{"compound": "antiperovskite Lu₃AlC", "method": "SCAN", "atomic volume [A^3/atom]": 21}
{"compound": "body-centered cubic tantalum", "method": "BEEF-vdW", "atomic volume [A^3/atom]": 18, "expt.": "volume 18.06 Å³/atom (diffraction)"}
{"compound": "monoclinic Ag₂Ga₂Te₃S", "space_group": "C2, #5", "method": "r2SCAN and r2SCAN+rVV10", "ε_s": 12}
{"compound": "trigonal RbPtO₆I", "space_group": "P312, #149", "method": "HSE06+BSE", "lowest dipole-allowed exciton energy [eV]": 3.194}
{"compound": "trigonal NaCoCrF₆", "space_group": "P-31c, #163", "method": "r2SCAN+U", "E_hull [meV atom⁻¹]": 7, "ρ [g/cm3]": 3.63}
{"compound": "orthorhombic V₅Co", "space_group": "Cmmm, #65", "method": "DFT (r2SCAN)", "density of states within about 0.2 eV of the Fermi energy [states/eV per atom]": 0.899}
{"compound": "cubic Al₄Sb₃As", "space_group": "P-43m, #215", "system": "Sb-site vacancy (V_{Sb})", "method": "r2SCAN+rVV10 with HSE06 band edges", "remark": "further charges may be stable", "ZPL (e⁻ capture at q = +1) [eV]": 0.81, "relaxation energy E_rel (electron capture, initial charge +1) [eV]": 0.41, "mean phonon energy ħω for electron capture at q = +1 [meV]": 16, "S (Huang–Rhys, lower bound) for e⁻ capture at q = +1": 25.9, "classical energy barrier to non-radiative electron capture by the defect in charge state +1 [eV]": 0.09, "peak photon energy emitted if electron capture by the +1 charge state is radiative [eV]": 0.39}
{"compound": "KNpCl6", "space_group": "P-31c", "method": "r2SCAN+rVV10", "E_hull [meV atom⁻¹]": 21, "crystal binding energy relative to isolated atoms [eV atom⁻¹]": 3.71, "ρ [g/cm3]": 3.30, "heat of formation with spin-orbit effects included [eV atom⁻¹]": -1.980}
{"compound": "orthorhombic LaPtTe", "space_group": "Pnma, #62", "method": "DFT (r2SCAN)", "magnetic moment per atom [μB per atom]": 0.0}
{"compound": "GdInO3", "space_group": "P63cm", "system": "at 600 K", "method": "DFT (r2SCAN)", "median mean free path of heat-carrying phonons [nm]": 56, "median speed of heat-carrying phonons [km/s]": 2.8, "median lifetime of the phonons responsible for heat conduction [ps]": 15}
{"compound": "tetragonal MgHgSi₂P₄", "space_group": "I-4, #82", "method": "DFT (LDA)", "ΔH_f [eV atom⁻¹]": -0.3}
{"compound": "rhombohedral Ti₃CrC₄", "space_group": "R-3m, #166", "method": "DFT (r2SCAN)", "density of states within about 0.2 eV of the Fermi energy [states/eV per atom]": 0.316, "spin polarization near the Fermi level [%]": 51.56, "highest spin magnetic moment among all atomic sites [μB]": 1.883}
{"compound": "orthorhombic InSbS₃", "space_group": "Pnma, #62", "method": "r2SCAN+rVV10", "average electron effective mass [mₑ]": 0.45}
{"compound": "orthorhombic Zr₃Ti₂Rh₃", "space_group": "Immm, #71", "method": "DFT (r2SCAN)", "worst-axis ρ_0λ [×10⁻¹⁶ Ω m²]": 26.8, "transport spin polarization [%]": 1}
{"compound": "orthorhombic K₂Ni₃S₄", "space_group": "Fddd, #70", "method": "DFT (r2SCAN)", "electronic part of the relative permittivity (ε_el)": 6.44, "vibrational part of the static dielectric constant": 3.18, "n": 2.54, "n_max − n_min": 0.615, "reflectance R (hν < E_g)": 0.189, "electronic polarizability α_e [Å³ per formula unit]": 28.9}
{"compound": "monoclinic NaScGe₂O₆", "space_group": "C2/c, #15", "method": "DFT (r2SCAN)", "ε_s": 9}
{"compound": "MgAg/Si (001) interface", "method": "r2SCAN with HSE06 band edges", "remark": "this method failed its lab check", "E_c − E_F at the interface [eV]": 0.39, "E_F − E_v at the interface [eV]": 0.73}
{"compound": "orthorhombic KZnAuTe₂", "space_group": "Cmme, #67", "method": "r2SCAN+rVV10", "atomic volume [A^3/atom]": 31}
{"compound": "Ba5In2Sn", "space_group": "I4/mcm", "method": "DFT (r2SCAN)", "atomic volume [A^3/atom]": 45}
{"compound": "CaSn(PO4)2", "space_group": "C2/m", "method": "DFT (r2SCAN)", "calculated lowest direct bandgap [eV]": 4.52, "calculated E_g^SOC [eV]": 4.36}
{"compound": "cubic K₂SrNi(NO₂)₆", "space_group": "Fm-3, #202", "method": "r2SCAN+U", "potassium phonon band centre [cm⁻¹]": 84, "strontium phonon band centre [cm⁻¹]": 135, "nickel phonon band centre [cm⁻¹]": 221, "nitrogen phonon band centre [cm⁻¹]": 748, "oxygen phonon band centre [cm⁻¹]": 435}
{"compound": "monoclinic MnFe₂Ni₈", "space_group": "C2/m, #12", "method": "DFT (LDA)", "density of states within about 0.4 eV of the Fermi energy [states/eV per atom]": 1.228, "spin polarization near the Fermi level [%]": -21.98, "highest spin magnetic moment among all atomic sites [μB]": 2.923}
{"compound": "Cs2TlVF6", "system": "(110) film, about 13 Å thick, with Cl for the outermost F", "method": "hybrid DFT (HSE06)", "CBM depth below vacuum [eV]": 3.5}
{"compound": "cubic ZnBe₃Se₄", "space_group": "P-43m, #215", "method": "DFT (r2SCAN)", "ε_s": 8}